DFT results

DFT-HSE06 run on (101)-oriented AgCd2InSe4 surface [I-42m, #121], a half-occupied layer of Ag termination above Se, from the bulk band edges finished: surface electron affinity χ = 4.89 eV
DFT-r2SCAN run on Sc2CoAgSn2 [P3m1, #156] finished: free-carrier plasma frequency = 2.10 eV, √⟨v_F²⟩ = 2.57 ×10⁵ m/s, ρλ = 31.0 ×10⁻¹⁶ Ω m², minimum plasma energy ħω_p = 1.59 eV, largest intraband plasma frequency = 2.32 eV, ρ × λ (best axis) = 25.9 ×10⁻¹⁶ Ω m²
rev-vdW-DF2 run on NbSe2 [P63/mmc] finished: lattice parameter a = 3.452 Å, length of lattice vector c = 24.93 Å [observed: a = 3.44, c = 25.24 Å (4H, phase reported at Nb excess x 0.05-0.17)]
DFT-r2SCAN run on W host with Ga solute at T = 800 K finished: segregation free energy at grain boundaries (ΔF_seg) = -1.007 eV, lowest site segregation energy ΔE_seg = -1.350 eV, solute-induced volume change ΔV per solute atom = -1.293 Å3
DFT-r2SCAN run on K3TmSc2S6 [C2/m] finished: per-atom electron population of the occupied K(3p) states = 6.0, barycentre of the filled part of the K 3p band referenced to the valence band edge E_v = -13.12 eV, per-atom electron population of the occupied Tm(5d) states = 1.8, per-atom electron population of the occupied Sc(3d) states = 1.5, per-atom electron population of the occupied S(3p) states = 5.0, barycentre of the filled part of the S 3p band referenced to the valence band edge E_v = -1.73 eV
DFT-PBEsol run on Hf3Zr3CN [P3, #143], (1,1) superlattice finished: V/N = 17.7 Å³ per atom
DFT-PBEsol run on CaAg2Zn2 [I4/mmm, #139], Au dopant on an Ag site, sublattice concentration 1/10 finished: near-Fermi-level density of states (DOS, window half-width ≈ 0.4 eV) = 0.430 states/eV per atom
r²SCAN+rVV10 run on C4H4N2 [Pna21] finished: V/N = 9.5 Å³ per atom [observed: volume 10.48 Å³/atom (245 K, diffraction)]
HSE06+SOC run on NaScCl4 [Pbcn, #60], n-type conduction (remark: The electrons are so heavy that they may hop rather than move in bands, which the calculation assumes) finished: (PF/τ)_max (300 K) = 10 ×10¹⁰ W/(m K² s), (PF/τ)_max (600 K) = 9.8 ×10¹⁰ W/(m K² s), (PF/τ)_max (900 K) = 8.6 ×10¹⁰ W/(m K² s)
DFT-r2SCAN run on Pb2TiO(AsO4)2 [P21/c, #14] finished: calculated band gap = 2.91 eV
r²SCAN+rVV10 shifted to the HSE06 gap run on C36H34N2 [P-1, #2] finished: n(589 nm) at 62° from the a axis = 1.66, index of refraction at 589 nm along a principal axis tilted 28° from b = 1.98, n(589 nm) at 34° from c = 2.36
r²SCAN with HSE06 band edges run on crystalline HfZr on top of amorphous alumina, with 7 interfacial O atoms per nm² (remark: a learned potential made the glass; doubtful) finished: Φ_Bp = 4.73 eV